Laboratory data

When C11H8N2S (P21, Z = 2, 150 K, diffraction) is measured, the unit cell volume is 470 Å³.

When SiC (8H1 (ccch stacking), P63mc, 16 atoms per cell) is measured, the unit cell volume is 165.4 Å³.

When NHS3 (Pbca, Z = 16, diffraction) is measured, the unit cell volume is 1470 Å³.

Researchers measured YFe3 (PuNi3 type, R-3m, hexagonal axes, 36 atoms per cell) and found that its unit cell volume is 561.3 Å³.

Researchers measured Gd3Sc2Al3O12 (garnet, Ia-3d, Z = 8, single crystal, Czochralski crystal from stoichiometric melt, crystal itself somewhat off-stoichiometric) and found that its unit cell volume is 1904 Å³.

When MgV2O4 (spinel, Fd-3m, 56 atoms per cell) is measured, the unit cell volume is 593.8 Å³.

Researchers measured CuBi2O4 (P4/ncc, Z = 4, 290 K, diffraction) and found that its unit cell volume is 420.9 Å³.

Researchers measured Mo6Se6 (M2Mo6X6 type, hexagonal, P63/m, Z = 1) and found that its unit cell volume is 268.1 Å³.

Researchers measured C7H2Br3N (P21/m, 26 atoms per cell, 173 K, diffraction) and found that its unit cell volume is 432 Å³.

Researchers measured Ce6Ni6P17 (I-43m, 58 atoms per cell, X-ray diffraction) and found that its unit cell volume is 1035 Å³.

Researchers measured La2Ru3Ge5 (Ibam, Z = 4) and found that its unit cell volume is 740.6 Å³.

When BaH6Cl2O11 (P63/m, 40 atoms per cell, diffraction) is measured, the unit cell volume is 442.8 Å³.

When Cu (face-centered cubic, Fm-3m, 4 atoms per cell, 293 K, printed as angstrom, possibly old kX scale) is measured, the unit cell volume is 46.95 Å³.

When Sr3EuRhO6 (R-3c, hexagonal axes, Z = 6, powder X-ray diffraction) is measured, the unit cell volume is 948.5 Å³.

Researchers measured Zr5Si3 (P63/mcm, 16 atoms per cell, impurity-stabilised (C, N, B or O)) and found that its unit cell volume is 297.5 Å³.

Researchers measured Gd2O3 (Ia-3, Z = 16, diffraction) and found that its unit cell volume is 1256 Å³.

When K3Mg20In14 (Pm-3m, Z = 1, 293 K, diffraction) is measured, the unit cell volume is 932.3 Å³.

Researchers measured LiFeSi2O6 (P21/c, Z = 4, 100 K, diffraction) and found that its unit cell volume is 412.6 Å³.

Researchers measured MnS2 (Pa-3, 12 atoms per cell, diffraction) and found that its unit cell volume is 225.1 Å³.

When GaAgTe2 (I-42d, 16 atoms per cell) is measured, the unit cell volume is 472.4 Å³.

When Mn2Al4Si5O18 (Cccm, 116 atoms per cell, diffraction) is measured, the unit cell volume is 1530 Å³.

Researchers measured Sn (β, white, tetragonal, I41/amd, 4 atoms per cell, 293 K) and found that its unit cell volume is 108.2 Å³.

When CuH6C6Br2N4Cl2 (P21/c, 42 atoms per cell, 295 K, diffraction) is measured, the unit cell volume is 577.6 Å³.

Researchers measured Cs2CrH8Cl5O4 (C2/c, 80 atoms per cell, diffraction) and found that its unit cell volume is 1442 Å³.